compound; symmetry; system; method; computed band gap [eV]; observed
trigonal Ag₂Mg₂Y; P-3m1, no. 164; -; r2SCAN; 0.00; -
rhombohedral Cu₆PdSr₂Si; R-3m, no. 166; -; r2SCAN; 0.00; -
Ir2TiGa; I4/mmm; -; r2SCAN; 0.00; -
monoclinic RuSr₂Na₃O₆; C2/m, no. 12; -; HSE06; 3.05; -
cubic PtV₃; Pm-3m, no. 221; -; PBEsol+DMFT; 0.00; PtV3 (Pm-3n): band gap = 0 eV (a metal, no gap)
orthorhombic AlB₂N₃; Imm2, no. 44; +2% biaxial strain in the (010) plane; PBEsol; 3.00; -
rhombohedral MgCaAsBr; R-3m, no. 166; -; HSE06; 2.60; -
tetragonal Al₂Ni₃PdTi₂; P-4m2, no. 115; +4.5% shear strain between [001] and [100]; HSEsol+SOC; 0.00; -